DFT results

Task: estimate the r²SCAN result for Sc7WMo12O48 (P1).
Answer: V/N 18.1 Å³ per atom

Experiment gives LiMnPO4 (Pnma) a volume of 10.81 Å³/atom (diffraction).
Q: What does PBE give for LiMnPO4 (Pnma)?
A: The V/N is 11.0 Å³ per atom.

Q: What does r²SCAN give for rhombohedral BaO12Ru3 (R3c, No. 161)?
A: The V/N is 22.2 Å³ per atom.

Q: What does r²SCAN give for tetragonal AcAl2CdMg (I-4m2, No. 119)?
A: The V/N is 24.7 Å³ per atom.

Task: estimate the rVV10 result for trigonal Se2Te4Zr3 (P-3m1, No. 164) (ε_biax = -0.75% in the (0001) plane).
Answer: V/N 29.2 Å³ per atom

Q: What does SevenNet-l3i5 (machine-learned potential) give for monoclinic Cs2MgPbSSe3 (Cm, No. 8)?
A: The V/N is 35.7 Å³ per atom.

Q: What does r2SCAN+D3(BJ) give for rhombohedral BSe (R-3m, No. 166) (at 1 GPa)?
A: The V/N is 15.7 Å³ per atom.

Task: estimate the r2SCAN+U+rVV10 result for triclinic F12NiP2 (P-1, No. 2).
Answer: V/N 10.7 Å³ per atom

Q: What does SG4 give for orthorhombic Al4GaN5 (Imm2, No. 44) (+0.5% [100] uniaxial strain)?
A: The V/N is 10.6 Å³ per atom.

Q: What does r²SCAN give for Ca2PtZn7 (P-4m2)?
A: The V/N is 18.3 Å³ per atom.

Task: estimate the LDA result for monoclinic Pt2S4Se4TiZr (C2/m, No. 12).
Answer: V/N 19.4 Å³ per atom

Q: What does PBEsol give for triclinic AgAuPt3 (P1, No. 1)?
A: The V/N is 15.6 Å³ per atom.

Q: What does r²SCAN give for Y4TaN5 (I4)?
A: The V/N is 13.7 Å³ per atom.

Task: estimate the r²SCAN result for triclinic BaO3Si (P-1, No. 2).
Answer: V/N 16.2 Å³ per atom

Task: estimate the r²SCAN result for orthorhombic AsCoSn (Pmn21, No. 31).
Answer: V/N 17.7 Å³ per atom

Q: What does r2SCAN+rVV10 give for monoclinic C7H8O2S2 (P21/c, No. 14)?
A: The V/N is 9.8 Å³ per atom.